DFT results

In experiments on YNiGe3 (Cmmm), the Sommerfeld coefficient is 3.6 mJ/(mol K²) (from the heat capacity, on a single crystal). DFT-r2SCAN gives YNiGe₃ (space group #65) a superconducting gap of 0.067 meV, a London penetration depth of 57 nm, a coherence length of 1500 nm, a Sommerfeld coefficient with phonon enhancement of 4.1 mJ/(K² mol of formula units), a states of both spins at Fermi level of 0.24 per eV per atom and a plasma energy of 4.2 eV. In the lab, LaRhSn (P-62m) shows a Sommerfeld coefficient of 8.79 mJ/(mol K²) (ZrNiAl type, single crystal, fit over 2-15 K, specific heat). DFT-r2SCAN predicts that LaRhSn (space group P-62m) has a superconducting gap of 1.2 meV, a gap spread of 35 %, a London penetration depth of 100 nm, a coherence length of 22 nm, a Sommerfeld coefficient with phonon enhancement of 14 mJ/(K² mol of formula units) and a states of both spins at Fermi level of 1.01 per eV per atom. As measured, MoB (phase not stated) has a Sommerfeld coefficient of 2.32 mJ/(mol K²). DFT-r2SCAN gives beta-MoB (space group #63) a superconducting gap of 0.65 meV, a gap spread of 56 %, a London penetration depth of 36 nm, a coherence length of 130 nm, a Sommerfeld coefficient with phonon enhancement of 3.2 mJ/(K² mol of formula units) and a states of both spins at Fermi level of 0.43 per eV per atom. In the lab, PdTe (P63/mmc) shows a Sommerfeld coefficient of 6.3 mJ/(mol K²) (below 10 K, from the heat capacity, on a polycrystal). DFT-r2SCAN gives NiAs-type PdTe a superconducting gap of 0.63 meV, a gap spread of 37 %, a London penetration depth of 46 nm, a coherence length of 110 nm, a Sommerfeld coefficient with phonon enhancement of 6.2 mJ/(K² mol of formula units) and a states of both spins at Fermi level of 0.73 per eV per atom. When NiTe2 (P-3m1) is measured, the Sommerfeld coefficient is 4.59 mJ/(mol K²) (from the low-temperature heat capacity, on a single crystal). PBEsol + SOC gives CdI2-type NiTe₂ a superconducting gap of 0.039 meV, a London penetration depth of 46 nm, a coherence length of 2500 nm, a Sommerfeld coefficient with phonon enhancement of 5.0 mJ/(K² mol of formula units), a states of both spins at Fermi level of 0.51 per eV per atom and a plasma energy of 5.0 eV. Experiment gives LaRuSi3 (I4mm) a Sommerfeld coefficient of 6.5 mJ/(mol K²) (at a low temperature, by relaxation calorimetry, on a polycrystal). DFT-r2SCAN gives LaRuSi₃ (space group #107) a superconducting gap of 0.17 meV, a gap spread of 45 %, a London penetration depth of 56 nm, a coherence length of 480 nm, a Sommerfeld coefficient with phonon enhancement of 6.7 mJ/(K² mol of formula units) and a states of both spins at Fermi level of 0.39 per eV per atom. Measurements on Nb3Si (Pm-3n) find a Sommerfeld coefficient of 24 mJ/(mol K²) (A15). DFT-r2SCAN gives A15 Nb₃Si (space group #223) a superconducting gap of 4.9 meV, a gap spread of 45 %, a London penetration depth of 79 nm, a coherence length of 4.8 nm, a Sommerfeld coefficient with phonon enhancement of 29 mJ/(K² mol of formula units) and a states of both spins at Fermi level of 1.16 per eV per atom.